Computed values

When MgZn3Ti2O8 (space group P2221) is calculated with at 0 K, r²SCAN, the largest clamped electro-optic coefficient is 0.53 pm/V, the maximum clamped n³r/ε (ε along the applied field) is 0.31 pm/V and the constant-strain EO figure of merit n³r in the most favorable direction is 5.3 pm/V.

When LiOsWO₆ (space group P4̄2₁m) is calculated with r²SCAN, the largest altermagnetic splitting between spin-up and spin-down bands is 0.71 eV, the mean altermagnetic spin-splitting energy ⟨ΔE⟩ is 0.167 eV and the energy of the lowest non-altermagnetic order relative to the lowest altermagnetic order is -0.6 meV per magnetic atom.

When LiCdGa (space group P6/mmm) is calculated with r²SCAN, the magnetic moment is 0.00 μ_B/atom.

We ran LDA on MoSi2-type OsAl₂ and found that its inverse absorption coefficient α⁻¹ at 30.4 nm from time-dependent density functional theory is 37.8 nm, its inverse absorption coefficient α⁻¹ at 58.4 nm from time-dependent density functional theory is 16.5 nm, its 30.4 nm reflectivity calculated with time-dependent DFT is 0.47 % and its 58.4 nm reflectivity calculated with time-dependent DFT is 17.8 %.

When BaAl₂SnO₆ (space group R32) (at 7.5 GPa) is calculated with WC (remark: doubtful: the gap is so narrow that the bands may be inverted), the hole eff. mass (directional harmonic avg.) is 0.936 m₀.

When Zr_In (site 1 of 2) in Y₂Sc₃In₂N₇ (space group Imm2) (1 in 4) is calculated with PBE, the substitution energy is -4.18 eV.

We ran PBEsol on alpha-quartz GeO₂ (space group P3₁21) and found that its static dielectric constant ε_0 is 6.4. Measurements on GeO2 (P42/mnm) find a static permittivity of 14.5 (single crystal, in the basal plane, infrared reflectance).

We ran r²SCAN on K₇Gd₄Cu₄Mo₈O₄₀ (space group P1) and found that its formation enthalpy is -2.21 eV/atom.

When MoZn₃ (space group P6₃/mmc) is calculated with PBEsol (remark: doubtful), the density of electronic states g(E) within roughly 0.2 eV on either side of the Fermi level is 0.273 states/eV per atom.

When Ca₂TiSnO₆ (space group P2₁/c) is calculated with r²SCANh, the formation enthalpy is -2.98 eV/atom.

We ran PBE on Rb2AlCrO4 (space group C2) and found that its volume per atom is 16.5 Å3/atom.

When CrZrOF₅ (space group P1) is calculated with r²SCAN+U, the crystal density is 3.59 g/cm³ and the decomposition energy ΔE_d (compound minus competing phases) is 74 meV/atom.

We ran PBEsol on a two-dimensional structure of Al₂Ga₄Se₅S (remark: doubtful) and found that its E_vac − E_VBM is 5.99 eV.

We ran r²SCAN+rVV10 on ordered ScSeI₀.₅Br₀.₅ (space group Pmm2) and found that its formation enthalpy is -1.85 eV/atom.

We ran PBEsol on fluorite-type PtAl₂ and found that its frequency of the lowest Γ-point optical mode (negative values denote imaginary frequencies) is 238.0 cm^-1, its total EPC strength λ is 0.404 and its electron MFP at 300 K is 13.45 nm.

We ran PBEsol on cubic Mg₂Ge and found that its calculated highest occupied to lowest unoccupied eigenvalue gap is 0.071 eV.